With r2SCAN+rVV10 with HSE06 band edges, we obtain for monolayer MgI2 stacked on monolayer HfNCl (remark: this method failed a lab check: barrier for holes) a VBO (HfNCl relative to MgI2) of -0.752 eV. Experiment gives C10H9ClO2 (P-1) a volume of 10.59 Å³/atom (296 K, diffraction). Calculations on C10H9ClO2 (P-1) with r2SCAN+rVV10 yield a mean atomic volume of 9.7 Å³ per atom. Calculations on RbHSeO4 (P212121) with r2SCAN yield an O 2p orbital occupancy per atom of 4.9 and an O 2p-band center vs. VBM (occupied states) of -1.88 eV. With LDA, we obtain for InAl2AsSb2 (P3m1) an E_form of -0.19 eV per atom.